DFT results

| crystal | space group | system | functional | remark | result | experiment |
|---|---|---|---|---|---|---|
| amorphous Si0.29C0.36N0.09H0.26 (1.934 g/cm3) | - | - | r²SCAN with HSE06's shift | a learned potential made the glass; this method failed a lab check: refractive index | index of refraction at 633 nm 2.101 | - |
| AgIn2SbTe2 | Cmc2_1, No. 36 | C replacing Sb, at the chemical potential limit most favorable to the defect | r²SCAN+rVV10 with HSE06 band edges | - | midgap formation energy 3.33 eV | - |
| La2CoNiGe4 | Amm2, No. 38 | - | DFT (r2SCAN) | - | stiffness coefficient c11 178 GPa; stiffness coefficient c12 56.0 GPa; stiffness coefficient c13 71.4 GPa; stiffness coefficient c22 152 GPa; stiffness coefficient c23 62.1 GPa; stiffness coefficient c33 166 GPa | - |
| zinc-blende SiGe | F-43m | P on Si's site next to Sb on Si's site, an ordered alloy | hybrid DFT (HSE06) | P_Si(+1) can rearrange into a lower defect | complex binding energy for P(Si)^+ + Sb(Si)^+ → (P(Si)-Sb(Si))^2+ (> 0 is attractive) -0.28 eV; complex binding energy for P(Si)^+ + Sb(Si)^+ + e⁻ → (P(Si)-Sb(Si))^+ (> 0 is attractive) -0.13 eV | - |
| La4PTeS2 | P2/m | - | r²SCAN+rVV10 | - | unscreened plasma energy of the conduction electrons 3.26 eV; minimum unscreened ħω_p over polarizations 2.64 eV; lowest plasmon energy 1.82 eV; extent of the optically clear region above the plasmon energy 0.00 eV; solar-weighted absorptance of an optically thick sample 55 %; luminous transmittance T_lum for a 10 nm thin film 76 % | - |
| TaCoNi | Cmcm, No. 63 | - | DFT-PBEsol | - | bulk modulus B0 253 GPa | - |
| cubic NaBr(100) deposited on monoclinic Sb2AsS2(20-1) | - | - | r²SCAN+rVV10 with HSE06 band edges | - | ΔEv (NaBr relative to Sb2AsS2) -2.33 eV; ΔEc (NaBr relative to Sb2AsS2) 2.40 eV | - |
| amorphous Al20La20O60 | - | W replacing Al | hybrid DFT (HSE06) | this method missed its lab check; a learned potential made the glass | σ[ε_vert(+3→+2) − E_VBM] over sites 0.05 eV; σ[ε_vert(+2→+3) − E_VBM] over sites 0.38 eV; σ[ε_vert(+2→+1) − E_VBM] over sites 0.35 eV; σ[ε_vert(+1→+2) − E_VBM] over sites 0.67 eV; σ[ε_vert(+1→0) − E_VBM] over sites 0.32 eV; σ[ε_vert(0→+1) − E_VBM] over sites 0.56 eV | - |
| SbGaO3 | Pm-3m, No. 221 | - | MACE-MPA-0 (machine-learned potential) | - | VRH shear modulus G 75.86 GPa; polycrystalline Young's modulus (Hill) 199.8 GPa; elastic stiffness c11 271.1 GPa; elastic stiffness c12 136.9 GPa; elastic stiffness c44 82.36 GPa; ν_VRH 0.317 | - |
| Ba2P | I4/mmm | - | DFT (r2SCAN) | - | highest Γ-point phonon frequency of the simulation cell 217.3 cm-1 | - |
| VIrAl2 | Fm-3m, No. 225 | - | OFR2 | - | average DOS within approximately ±0.4 eV of the Fermi level 0.544 states/eV per atom; spin polarization around the Fermi energy 58.13 %; largest single-site spin moment (m_max) 2.247 μ_B | - |
| MgVO3 | Cmcm | - | HISS | - | calculated maximum gap around the Fermi energy 5.419 eV; calculated HOMO-LUMO energy gap ΔEHL 5.419 eV; largest single-site spin moment (m_max) 0.782 μ_B | - |
| Ru2Si | I4/mmm, No. 139 | - | DFT (r2SCAN) | - | colour parameter L* 82; CIE 1976 a* coordinate -1; CIELAB yellow-blue coordinate b* -1; C* value in CIELAB color space 1 | - |
| amorphous La2O3-doped SiO2 (5.8 mol% La2O3) | - | - | r²SCAN+rVV10 | a learned potential made the glass | mass per unit volume 2.75 g/cm³ | - |
| MoGa2 | Cmcm | - | DFT (r2SCAN) | - | orbital-resolved DOS at EF for Mo 4d (eV⁻¹ per Mo atom) 0.75; orbital-resolved DOS at EF for Ga 4s (eV⁻¹ per Ga atom) 0.001; orbital-resolved DOS at EF for Ga 4p (eV⁻¹ per Ga atom) 0.039 | - |
| Tl2GeAs2Te6 | P-3, No. 147 | - | r²SCAN+rVV10 | - | Ge 4p orbital occupancy per atom 2.4; mean energy of the filled germanium 4p states measured from the Fermi level -4.85 eV; As 4s orbital occupancy per atom 1.8; mean energy of the filled arsenic 4s states measured from the Fermi level -11.08 eV; As 4p orbital occupancy per atom 3.1; mean energy of the filled arsenic 4p states measured from the Fermi level -3.80 eV | - |
| LaYSbBi | R3m, No. 160 | +2% [11-20] uniaxial strain, lateral dimensions fixed | DFT-PBEsol | - | average DOS within approximately ±0.2 eV of the Fermi level 0.163 states/eV per atom; Fermi-surface average of vF 5.883 10⁵ m/s; strain energy Es 3.800 meV/atom; axial stress under uniaxial loading (tensile positive) 1.877 GPa | - |
| Sr2PdCu | R3m, No. 160 | - | DFT-PBEsol | - | average DOS within approximately ±0.2 eV of the Fermi level 0.650 states/eV per atom; Fermi-surface average of vF 4.608 10⁵ m/s | - |
| Cs4CuGe2O7 | P-1, No. 2 | - | r²SCAN+U | - | nearest-neighbour bond length d(Ge–O) 1.72 Å; nearest-neighbour bond length d(Cu–O) 1.97 Å; nearest-neighbour bond length d(Cs–O) 2.95 Å | - |
| MoW7 | P4/mmm, No. 123 | - | PET-OMat-S (machine-learned potential) | - | formation energy per atom 0.0 eV/atom | - |
| KCu3S2 | C2/m, No. 12 | - | DFT (r2SCAN) | - | calculated VBM–CBM gap 0.8 eV | band gap 1.46 eV (powder, UV-vis absorption) |
| alpha-RhBi2 | - | holes | HSE06 + SOC | - | Seebeck coefficient (1e+18 cm⁻³ doping, 900 K) -1 μV K⁻¹; Seebeck coefficient (1e+19 cm⁻³ doping, 900 K) 1 μV K⁻¹; Seebeck coefficient (1e+20 cm⁻³ doping, 900 K) 22 μV K⁻¹; Seebeck coefficient (1e+21 cm⁻³ doping, 900 K) 93 μV K⁻¹ | - |
| NaAlSi | P4/nmm, No. 129 | +1% equibiaxial strain in (001) | DFT-PBEsol | without LO-TO splitting | maximum zone-center phonon frequency (no LO-TO splitting) 392 cm-1 | - |
| strontium titanate (SrTiO3) | P4mm, No. 99 | Ti on the Sr site | hybrid DFT (HSE06) | further charges may be stable; By its imaginary polar vibration the perfect crystal would distort at 0 K, and these numbers are for the undistorted form | E(2+/+) - E_VBM 2.49 eV; E_CBM - E(2+/+) 0.87 eV | - |